Computed values

Task: estimate the DFT-HSE06 result for Na$_{3}$CeNp$_{2}$N$_{6}$ (C2/m).
Answer: calculated VBM–CBM gap 0.00 eV

Task: estimate the DFT-PBEsol result for Au$_{4}$MnSe$_{4}$ (I$\bar{4}$2m) (at the lattice parameters of Au$_{4}$MnTe$_{4}$).
Answer: calculated VBM–CBM gap 0.00 eV

Task: estimate the HISS result for SnP2S6 (R3) (on the r2SCAN+rVV10 structure).
Answer: calculated VBM–CBM gap 2.58 eV
When it is measured, the band gap is 2.3 eV (layered rhombohedral R3, single crystal, UV-Vis-NIR transmission).

Q: What does DFT-r2SCAN give for Ca$_{4}$Ga$_{3}$Sn (Pmm2)?
A: The calculated VBM–CBM gap is 0.00 eV.

Task: estimate the DFT-HSE06 result for MgAs$_{2}$O$_{6}$ (C2/m).
Answer: calculated VBM–CBM gap 4.62 eV

Task: estimate the DFT-HSE06 result for PuMgBe$_{2}$H$_{8}$ (P$\bar{3}$).
Answer: calculated VBM–CBM gap 0.36 eV

Q: What does DFT-HSE06 give for a random alloy of Zr$_{x}$Hf$_{1-x}$O$_{2}$ (x = 0.375) (P2$_{1}$/c)?
A: The calculated VBM–CBM gap is 5.41 eV.

Task: estimate the DFT-HSE06 result for Co$_{3}$(PO$_{4}$)$_{2}$·H$_{2}$O (P2$_{1}$/c).
Answer: calculated VBM–CBM gap 4.54 eV

Q: What does LC-ωPBE give for Fr$_{2}$TeCl$_{6}$ (Fm$\bar{3}$m)?
A: The calculated VBM–CBM gap is 8.13 eV.

Task: estimate the DFT-HSE06 result for Ba$_{3}$PbCl$_{4}$F$_{4}$ (P4mm).
Answer: calculated VBM–CBM gap 5.60 eV

Q: What does r²SCAN+rVV10 give for ScHf3Zr2CuTe2 (P3121)?
A: The calculated VBM–CBM gap is 0.00 eV.

Q: What does DFT-HSE06 give for AcCr(PO4)2 (P-3)?
A: The calculated VBM–CBM gap is 5.38 eV.

Task: estimate the DFT-HSE06 result for MgGa$_{2}$HfN$_{4}$ (P2/m).
Answer: calculated VBM–CBM gap 2.69 eV

Q: What does DFT-r2SCAN give for LaPd$_{2}$B$_{2}$C (I4/mmm)?
A: The calculated VBM–CBM gap is 0.00 eV.
When it is measured, the band gap is 0 eV (LuNi2B2C type, a metal, no gap).

Task: estimate the DFT-HSE06 result for K$_{3}$BO$_{3}$ (P6$_{3}$/m) (at the lattice parameters of Tl$_{3}$BO$_{3}$).
Answer: calculated VBM–CBM gap 2.36 eV

Q: What does DFT-HSE06 give for In$_{7}$As$_{3}$Sb$_{4}$ (R3)?
A: The calculated VBM–CBM gap is 0.25 eV.

Q: What does r²SCANh give for AuCd$_{16}$Ge$_{8}$Si$_{8}$P$_{31}$ (P1)?
A: The calculated VBM–CBM gap is 1.26 eV.

Q: What does DFT-HSE06 give for Sr$_{7}$Nb$_{6}$O$_{21}$ (R$\bar{3}$)?
A: The calculated VBM–CBM gap is 0.00 eV.

Task: estimate the DFT-HSE06 result for Cs3ReH8 (I-42m).
Answer: calculated VBM–CBM gap 2.93 eV

Task: estimate the DFT-HSE06 result for YCo$_{3}$ (Pmmn).
Answer: calculated VBM–CBM gap 0.00 eV

Task: estimate the GW (G0W0@r²SCAN) result for Ca$_{4}$ZrN$_{4}$ (P$\bar{1}$).
Answer: calculated VBM–CBM gap 2.26 eV

Q: What does TASK give for Zn$_{2}$HgPI$_{3}$ (Pm)?
A: The calculated VBM–CBM gap is 2.58 eV.

Task: estimate the HSEsol result for Ba2IrBiO6 (P-1) (remark: doubtful).
Answer: calculated VBM–CBM gap 0.94 eV

Q: What does DFT-HSE06 give for the (0 0 1) facet of Pd$_{3}$AgZn (C2/m) (21.1 Å thick)?
A: The calculated VBM–CBM gap is 0.00 eV.